crystal	space group	system	theory	result	lab value
KGdCuWO₆	P2₁/m	-	HSE06	calculated least direct gap 3.74 eV; density 6.70 g/cm³; energy above competing phases 59 meV/atom	-
Sc₂(CN₂)₃	R-3c	-	HSE06	calculated least direct gap 4.75 eV; density 2.34 g/cm³; energy above competing phases -26 meV/atom	-
C9H15GdO12	Cc	-	HSE06	calculated least direct gap 4.20 eV	-
RbNaSnF₆	P-31c	-	HSE06	calculated least direct gap 7.97 eV; calculated band gap with spin-orbit coupling 7.94 eV; calculated least direct gap with spin-orbit coupling 7.96 eV	-
NaZr₂VF₁₁	C2/m	-	HSE06	calculated least direct gap 3.16 eV	-
Gd3ReO8	P21/c	-	HSE06	calculated least direct gap 3.08 eV; calculated band gap with spin-orbit coupling 2.97 eV	-
orthorhombic Ba₂SiO₄	-	-	HSE06	calculated least direct gap 6.42 eV	-
Ba₃B₁₉O₇	Pmn2₁	non-spin-polarized	r2SCAN	calculated least direct gap 0.19 eV	-
CsBBr₄	Cmcm	-	HSE06	calculated least direct gap 5.98 eV; calculated band gap with spin-orbit coupling 5.89 eV	-
Na₂FeInO₄	P2/m	-	HSE06	calculated least direct gap 3.25 eV	-
Ra2CmO4	Pbam	-	HSE06	calculated least direct gap 1.77 eV; calculated band gap with spin-orbit coupling 1.76 eV	-
SrPb2MgCl8	P2/m	-	HSE06	calculated least direct gap 4.64 eV; calculated band gap with spin-orbit coupling 3.95 eV; calculated least direct gap with spin-orbit coupling 3.95 eV	-
Tl₂BiAsTe₄	P2/m	-	HSE06	calculated least direct gap 0.36 eV; calculated band gap with spin-orbit coupling 0.00 eV	-
K2ThI4Br2	C2/m	-	HSE06	calculated least direct gap 4.00 eV; calculated band gap with spin-orbit coupling 3.88 eV; calculated least direct gap with spin-orbit coupling 3.90 eV	-
V₂SiO₄	Fd-3m	-	GW (G0W0@r2SCAN)	calculated least direct gap 2.38 eV; calculated band gap with spin-orbit coupling 2.38 eV; quasiparticle weight at valence top 0.69; quasiparticle weight at conduction bottom 0.73	-
cotunnite HfO₂	-	-	HSE06	calculated least direct gap 4.98 eV; calculated band gap with spin-orbit coupling 4.92 eV; calculated least direct gap with spin-orbit coupling 4.92 eV	HfO2 (monoclinic, P21/c): smallest direct gap = 5.61 eV (powder, 300 K, diffuse reflectance), band gap = 5.8 eV